First-principles data

Task: estimate the HSE result for Cs2ScIO6 (Fm-3m).
Answer: calculated bandgap 3.1 eV

Task: estimate the rev-vdW-DF2 result for cubic Rb (Im-3m).
Answer: calculated bandgap 0.0 eV
As measured, it has a band gap of 0 eV (a metal, no gap).

Q: What does r2SCAN+rVV10 give for PbFCl-type LaOCl?
A: The ΔH_f is -3.6 eV per atom.
When LaOCl (P4/nmm) is measured, the formation enthalpy is -3.471 eV/atom (powder, 298 K, LaCl3 hydrolysis equilibrium with La solution calorimetry).

Q: What does PBEsol, quasi-harmonic to first order give for monoclinic Li2Ag4O3 (C2/m)?
A: The average linear thermal expansion coefficient at 300 K (PBEsol) is 17.2 ppm/°C, the mean linear CTE (300–1000 K, PBEsol) is 19.0 ppm/°C and the PBEsol Grüneisen parameter γ at 300 K is 1.40.

Task: estimate the GW (G0W0 from PBE) result for half-Heusler LiZnN.
Answer: calculated bandgap 1.3 eV
In the lab, LiZnN (F-43m) shows a band gap of 1.98 eV (photoacoustic spectroscopy).

Task: estimate the GGA-PBEsol result for zincblende CdS ((001) plane strained biaxially by +1.5%).
Answer: volume 25 Å3/atom
Experiment gives unstrained CdS (F-43m) a volume of 24.81 Å³/atom (diffraction).

Task: estimate the GGA-PBE result for tetragonal Ba2Au2O5 (P42/m).
Answer: ΔH_f -1.4 eV per atom

Task: estimate the r²SCAN result for trigonal Li2CaO2 (P-3m1).
Answer: mass density 2.75 g/cm^3, formation energy with respect to competing phases 12 meV per atom and cohesive energy (E_coh) 4.65 eV per atom

Task: estimate the r2SCAN+rVV10 result for farringtonite (Mg3(PO4)2).
Answer: ΔH_f -2.9 eV per atom
As measured, it has a formation enthalpy of -3780.7 kJ/mol (298 K).

Q: What does LDA give for rhombohedral NaAlSSe (R3m)?
A: The calculated minimum direct band gap is 2.382 eV.

Task: estimate the r2SCAN+rVV10 result for IrSBr5 (P-1).
Answer: volume 28 Å3/atom

Task: estimate the WC result for tetragonal LiInO2.
Answer: volume 11 Å3/atom

Task: estimate the GGA-PBE result for L12 TiPd3.
Answer: volume 15 Å3/atom
In the lab, TiPd3 (Pm-3m) shows a volume of 13.94 Å³/atom (diffraction).

Task: estimate the PBEsol+DMFT at 600 K with a fixed double counting result for tetragonal BaNiS2 (P4/nmm) (double counting: fixed, kelvin: 600).
Answer: magnetic-ion PDOS normalized to the total DOS at the poorer DMFT gap edge (0 when the gap is absent or determined by a wide band) 0.0 %

Q: What does HSEsol give for a sheet of In2Sb4Te9?
A: The calculated minimum direct band gap is 0.399 eV.

Task: estimate the r²SCAN result for orthorhombic Sr2CoO3F (C2221).
Answer: calculated bandgap 1.2 eV

Task: estimate the r²SCAN result for InTe (Fm-3m).
Answer: bulk resistivity at room temperature 25 μΩ·cm

Q: What does HSE give for monoclinic FeVO4 (Cc)?
A: The site magnetic moment (max.) is 3.94 μ_B, the saturation magnetic polarisation J_s is 0.00 T and the energy by which FM order is favored over the best competing order is -109 meV per magnetic atom.
Experiment gives FeVO4 (P-1) an ordered moment of 4.51 μB (for Fe, the largest of three sites, along the ellipse's major axis, at 2 K, by neutron diffraction).

Q: What does GGA-PBEsol give for rhombohedral KN3 (R-3m)?
A: The elastic stiffness constant C13 is 16.28 GPa, the elastic stiffness constant C33 is 50.52 GPa, the elastic stiffness constant C44 is 2.93 GPa, the Poisson's ratio from the Hill-averaged bulk and shear moduli is 0.381, the longitudinal wave velocity of the polycrystalline aggregate is 3.826 km/s and the transverse elastic wave velocity in the polycrystal is 1.681 km/s.

Q: What does GGA-PBE give for LaPb3 (Pm-3m)?
A: The volume is 31 Å3/atom.
In experiments on LaPb3 (Pm-3m), the volume is 30.16 Å³/atom (diffraction).

Q: What does phonons alone in r2SCAN, at 300 K give for hexagonal MgTi4C2S (P-6m2)?
A: The electron mean free path λ at 300 K (r2SCAN) is 8.5 nm.

Q: What does TASK give for tetragonal AgBO2 (I-42d)?
A: The calculated E_g,dir^TASK − E_g,fund^TASK is 0.40 eV.

Task: estimate the PET-MAD-S 1.6+D3(BJ) (machine-learned potential) result for a two-dimensional (2D) nanosheet of rhombohedral Sb2Se2Te (R3m) (1-layer).
Answer: cleavage energy 0.4 J m-2

Task: estimate the r2SCAN+rVV10 result for Th3N3H2 (R3m).
Answer: site magnetic moment (max.) 0.09 μ_B, saturation magnetic polarisation J_s 0.08 T, magnitude of the spin polarization at the Fermi level 73 % and energy by which FM order is favored over the best competing order 59 meV per magnetic atom